Calculated properties

Formula; Symmetry; System; Method; Harmonic Cv(298 K) from PBEsol [J/(mol K)]; experimental value
Cs2RbAlF6; Fm-3m; -; PBEsol, harmonic, at constant volume; 219; -
BaCd2Sb2; P-3m1, #164; element: Ba; PBEsol, harmonic, at constant volume; 122.5; -
BaSmCuFeO5; P4mm; -; PBEsol, harmonic, at constant volume; 189.0; -
Li2ZnSi; F-43m, #216; element: Zn; PBEsol, harmonic, at constant volume; 86.0; -
Li7Si2; P-3m1, #164; -; PBEsol, harmonic, at constant volume; 188.1; -
DyPd2Pb; Fm-3m, #225; -; PBEsol, harmonic, at constant volume; 98.0; -
SrHgSbH; P3m1, #156; element: Sr; PBEsol, harmonic, at constant volume; 83.6; -
CoFeO4; Cmmm, #65; -; PBEsol, harmonic, at constant volume; 102.0; -
SrAu2Si2; I4/mmm, #139; element: Au; PBEsol, harmonic, at constant volume; 117.5; -
chalcopyrite-type CuPN2; -; -; PBEsol, harmonic, at constant volume; 64.4; -
Ti2CN; R-3m; -; PBEsol, harmonic, at constant volume; 70.0; -
RuTe2; Pa-3; element: Te; PBEsol, harmonic, at constant volume; 70.5; heat capacity 72.42 J/(mol K) (powder, 298.15 K, adiabatic calorimetry)
Hf2AuBe2; P4/mbm, #127; element: Au; PBEsol, harmonic, at constant volume; 104.5; -
BaAg2SnS4; I222; element: Ba; PBEsol, harmonic, at constant volume; 187.2; -